Cl8CsH2Ta (P-1) / HSE06 / computed energy gap: 3.97 eV
YGaO3 (C2/c), electrons / r²SCAN+SOC / maximum power factor divided by relaxation time at 300 K: 2.7 ×10¹⁰ W/(m K² s) / maximum power factor divided by relaxation time at 600 K: 7.4 ×10¹⁰ W/(m K² s) / maximum power factor divided by relaxation time at 900 K: 13 ×10¹⁰ W/(m K² s)
wolframite indium tantalate (P2/c), substitutional Cr impurity at the Ta site (Cr(Ta)), at the allowed chemical potentials that minimize its formation energy / r²SCAN with HSE06 band edges (remark: further charges may be stable) / formation energy at the VBM for charge state -1: 3.59 eV / formation energy at the VBM for charge state -2: 6.78 eV
Y3MgAlS7 (P63) / r2SCAN / average frequency weighted by the Y partial VDOS: 133 cm^-1 / average frequency weighted by the Mg partial VDOS: 266 cm^-1 / average frequency weighted by the Al partial VDOS: 339 cm^-1 / average frequency weighted by the S partial VDOS: 242 cm^-1
AlGaPt4Sc2 (P4/mmm) / r2SCAN / computed energy gap: 0.00 eV
CoF6KSb (P3) / r²SCAN+U / distance between the nearest cobalt and fluorine atoms: 1.99 Å / distance between the nearest antimony and fluorine atoms: 2.07 Å / distance between the nearest potassium and fluorine atoms: 2.59 Å
Cu2Ra2S5U (C2/m) / HSE06 / computed direct band gap: 1.95 eV
orthorhombic YCuS2(100) on tetragonal CaZnF4(101) / r²SCAN+rVV10 / interfacial work of separation: 1.35 J/m2 / shortest interfacial contact distance: 2.12 Å / interface dipole potential: 1.08 eV
Ca4CuIn (C2/c) / r2SCAN / imaginary dielectric function ε2 (interband only) at 0.5 eV: 66 / imaginary dielectric function ε2 (interband only) at 0.75 eV: 58 / imaginary dielectric function ε2 (interband only) at 1 eV: 35 / imaginary dielectric function ε2 (interband only) at 1.25 eV: 23 / imaginary dielectric function ε2 (interband only) at 1.5 eV: 20 / imaginary dielectric function ε2 (interband only) at 2 eV: 10
Cu3O4Sr (Cmmm) / r2SCAN / lattice constant a: 5.470 Å / lattice constant b: 10.92 Å / lattice parameter c: 3.559 Å / density: 5.350 g cm⁻³ / average nearest-neighbor distance ⟨dNN⟩: 2.013 Å / minimum first-shell distance around Sr: 2.639 Å
CaTlInPbCl6 (R3) / r2SCAN / atomic volume: 31.9 Å³/atom
Fe2HfPd9 (P4/mmm) / r²SCAN+SOC / magneto-crystalline anisotropy energy density K_MCA: -0.15 MJ/m³ / E_MCA: -0.082 meV per magnetic atom / spin magnetisation: 0.59 T
Sc2HfP3 (C2/m) / r2SCAN / plasma energy ħω_p: 4.50 eV / RMS Fermi velocity: 7.60 ×10⁵ m/s / ρ·λ: 18.9 ×10⁻¹⁶ Ω m² / smallest principal plasma frequency: 4.18 eV / maximum plasma energy ħω_p: 4.77 eV / resistivity scaling figure of merit ρλ for the best axis: 17.3 ×10⁻¹⁶ Ω m²
AuNb6Ni (Pm-3), neutral Ni antisite on the Nb site (Ni(Nb)), 32-atom supercell / HSE06 / density of states N(E) averaged over approximately EF ± 0.4 eV: 0.835 states/eV per atom
BaBr5Cs2In (Cmc21) / r²SCAN+rVV10 / E_above_hull: 69 meV/atom / E_coh per atom: 3.41 eV per atom / density: 4.15 g cm⁻³
Ni2ScTi2 (P4/mbm) / r2SCAN / Sc-3d N(EF) per eV per Sc atom: 1.14 / Ti-3d N(EF) per eV per Ti atom: 0.85 / Ni-3d N(EF) per eV per Ni atom: 0.38
SiW (P4/nmm) / r²SCAN-L / formation energy from the elements: -0.14 eV per atom
As3Ti3V2 (P63/mcm) / r2SCAN / m(Ti): 0.22 μ_B / m(V): -0.18 μ_B
Bi4Sb2Se4Te5 (Cm), sheet, 2-layer-thick film / LDA / cleaving energy: 0.26 J/m2
CdSe(10-10) contacted by YS / r²SCAN with HSE06 band edges (remark: this method failed its lab check) / n-type SBH: -0.28 eV / p-type SBH: 1.70 eV
Al8IrPd2 (C2/m) / r2SCAN / C46: -7.8 GPa
CoFeMg14O16 (P4/mmm) / r²SCAN+U / Mg root mean square displacement (1D RMSD) at 298 K: 0.064 Å / Co root mean square displacement (1D RMSD) at 298 K: 0.060 Å / Fe root mean square displacement (1D RMSD) at 298 K: 0.061 Å / O root mean square displacement (1D RMSD) at 298 K: 0.064 Å
CdS2Sn (C2/m) / r2SCAN / formation energy from the elements: -0.56 eV per atom
HfO8TiZr2 (P-42m), +1% biaxial strain parallel to (100), zero out-of-plane strain / evGW@r²SCAN / computed min. direct gap: 6.124 eV
Au5Mn2 (C2/m), AFM, alternating (010) planes / PBEsol / reflectance R at λ = 589 nm: 62.34 % / real refractive index (589 nm): 3.085 / imaginary part of the refractive index at 589 nm: 4.010 / real refractive index (193 nm): 1.162 / imaginary part of the refractive index at 193 nm: 1.620
CrRuSbO7 (P-1) / r²SCAN+U+rVV10 (remark: the magnetic order is undecided) / magnetization M: 0.00 μB/atom
Al4CuGa2La (P4/mmm) / r2SCAN / number of 5d electrons per lanthanum atom in filled states: 2.2 / La 5d-band center vs. EF (occupied states): -2.96 eV / number of 4f electrons per lanthanum atom in filled states: 0.2 / La 4f-band center vs. EF (occupied states): -1.53 eV / number of 3d electrons per copper atom in filled states: 9.7 / Cu 3d-band center vs. EF (occupied states): -4.53 eV
CoNi9Pt2 (P4/mmm) / PBEsol / atomic volume: 11.2 Å³/atom
Bi2SbTi8 (C2/m) / r2SCAN / magnetization M: 0.00 μB/atom
RbBr2Cl (R3m) / r²SCAN+rVV10 / number of 4p electrons per rubidium atom in filled states: 6.0 / rubidium 4p band centre (filled states only, valence band top at zero): -9.39 eV / number of 4p electrons per bromine atom in filled states: 5.2 / bromine 4p band centre (filled states only, valence band top at zero): -1.81 eV / number of 3p electrons per chlorine atom in filled states: 5.5 / chlorine 3p band centre (filled states only, valence band top at zero): -1.65 eV
trirutile magnesium tantalate, ε_[110] = +1.6%, uniaxial / rMS-RPBEl / atomic volume: 11.8 Å³/atom [measured: unstrained MgTa2O6 (P42/mnm): volume 11.38 Å³/atom (diffraction)]
La2P3Rh4 (I-4m2) / r2SCAN / number of 3p electrons per phosphorus atom in filled states: 3.5 / P 3p-band center vs. EF (occupied states): -4.23 eV